Computed values

At the HISS level, Mo2Rh in Cmme, #67 shows a density of electronic states g(E) within roughly 0.2 eV on either side of the Fermi level of 0.445 states/eV per atom. According to PET-OMAD-S (machine-learned potential), MgCdO2 in Pmmn, #59 has a B0 of 142 GPa. At the r²SCAN+rVV10 with HSE06 band edges level, Bi2MgO6(110) with an AlP(110) overlayer shows a VBM of AlP relative to Bi2MgO6 of 1.14 eV and a CBM of AlP relative to Bi2MgO6 of 2.34 eV. At the r²SCAN with HSE06 band edges level, a N_{Se} center in Na2PtSe2 in Cmc2_1, #36 (under growth conditions most conducive to the defect, on the 4a site at (0, 0.05, 0.26)) shows an E_f(q = +1, EF = E_VBM) of 3.15 eV, an E_f(q = 0, EF = E_VBM) of 3.31 eV and an E_f(q = -1, EF = E_VBM) of 4.77 eV. At the r2SCAN level, AgCuS4 in P2/c, #13 shows a modulus of rigidity of 19.1 GPa, a Young's modulus E of 50.2 GPa, a Poisson coefficient of 0.31, a density ρ of 4.27 g/cm3, a bulk modulus −V(∂P/∂V) of 41.3 GPa and an elastic anisotropy index Aᵁ of 1.2. At the r2SCAN level, Hf2Al4C5 in R-3m, #166 shows a N(EF) including spin-orbit coupling of 0.16 per eV per atom and a cohesive energy Ec including the spin-orbit interaction of 6.39 eV atom⁻¹. At the N12 level, a neutral V_{Hg} center in Cu2HgSiSe4 in I-42m, #121 (supercell size: 32 atoms) shows a computed widest gap in the density of states around EF of 0.315 eV and a computed E_gap (HOMO-LUMO) of 0.000 eV. At the HSE06 level, a H_{i} center in Sr6Pd5O15 in C2, #5 shows a (+1/0) CTL above the VBM of 1.52 eV, a (+1/0) CTL below the CBM of 1.02 eV, a (0/-1) CTL above the VBM of 2.02 eV and a (0/-1) CTL below the CBM of 0.53 eV. At the HSE06 level, Rb4NaF6 in R-3c, #167 shows a computed spin-resolved band gap (one channel) of 8.57 eV. At the r2SCAN level, BaAl4As2O12 in I4/m, #87 (remark: without LO-TO splitting) shows a maximum zone-center phonon frequency (no LO-TO splitting) of 852 1/cm. According to r²SCAN shifted to the HSE06 gap, Rb3Pa2PuO9 in P-3m1, #164 has a direct optical absorption onset E_onset at 1 μm⁻¹ of 2.88 eV, a computed absorption edge offset above Eg of 0.02 eV, a direct optical absorption onset E_onset at 10 μm⁻¹ of 3.61 eV, a coefficient of direct absorption for 589 nm light of 0.00 per μm and an ideal solar cell efficiency for a 0.5 μm thick absorber with direct absorption only of 3.2 %. At the HSE06 level, Re on W's site next to a vacancy of W in 2H-WS2 in P63/mmc (remark: Re_W–v_W(-3) may not be converged; the donor level of Re_W is probably too deep; v_W(-3) may not be converged) shows a complex binding energy ((Re_{W}-V_{W})⁻³ from Re_{W}⁰ + V_{W}⁻³, isolated defects minus complex) of 1.31 eV. At the rev-vdW-DF2 level, HfSn4S8Se2 in C2/m, #12 (+1.5% (001) biaxial strain) shows a computed energy gap of 0.54 eV. At the r2SCAN level, a (100)-oriented surface of Ca2PdAuAl4 in Amm2, #38 (a half layer of Al termination above CaAu) shows a work function Φ of 3.67 eV. At the r2SCAN level, BaMg2Ag4Al in R-3m, #166 shows an interband imaginary permittivity ε″ at 0.5 eV of 59, an interband imaginary permittivity ε″ at 0.75 eV of 35, an interband imaginary permittivity ε″ at 1 eV of 29, an interband imaginary permittivity ε″ at 1.25 eV of 22, an interband imaginary permittivity ε″ at 1.5 eV of 19 and an interband imaginary permittivity ε″ at 2 eV of 12. At the r2SCAN level, BaMg9Zn2 in I41/amd shows a heat of formation of -0.11 eV atom⁻¹. According to PET-OMAD-S (machine-learned potential), Y2S2Se in Immm, #71 (shear strain of +2.25% between the [010] and [100] directions) has a wavenumber of the lowest-lying optical phonon at the Brillouin zone centre (negative if imaginary) of 56.24 1/cm. According to r2SCAN, Ag2Mn2AlS6 in C2/m, #12 has a principal component of the electric field gradient at the silver site of -5.92 ×10²¹ V/m², an Ag-site field-gradient asymmetry parameter of 0.39, a principal component of the electric field gradient at the manganese site of 0.49 ×10²¹ V/m², a Mn-site field-gradient asymmetry parameter of 0.27, a size of the Mn NMR quadrupolar coupling CQ of 3.87 MHz and a highest Mn NQR frequency of 1.15 MHz. According to HSEsol+SOC, purple plague (AuAl2) in Fm-3m has an average volume per atom of 17.7 Å^3/atom. Measurements on it find a volume of 18.00 Å³/atom (diffraction). According to r2SCAN, Ti2Nb3Pd in P-1, #2 has a B0 of 151 GPa. According to PET-MAD-S 1.6 (machine-learned potential), MoTi3C4 in I4/mmm, #139 has a wavenumber of the lowest-lying optical phonon at the Brillouin zone centre (negative if imaginary) of 178.5 1/cm. At the r2SCAN level, Zr6InGa in P4/mmm, #123 shows a mean atoms-in-molecules (AIM) basin volume for Zr of 19.6 Å3, a mean atoms-in-molecules (AIM) basin volume for In of 28.4 Å3 and a mean atoms-in-molecules (AIM) basin volume for Ga of 25.0 Å3. According to r2SCAN, a (011)-oriented surface of SrZr(PO4)2 in P-1, #2 (O termination above 2 O) has a height of occupied surface states above the valence-band maximum (VBM) of 0.91 eV and an azimuthally averaged tensile surface stress of 0.7 N/m. According to r2SCAN, ZrPdPtIn in F-43m, #216 (remark: metallic, and in good metals electrons carry most of the heat) has a ratio of bulk modulus to shear modulus of 5.15, a speed of sound (longitudinal) of 4.20 km s⁻¹, a shear-wave speed cs of 1.65 km s⁻¹, an average elastic wave velocity vm of 1.87 km s⁻¹, a Debye temperature of 213 K and a glass limit of κ_lat of 0.61 W m-1 K-1.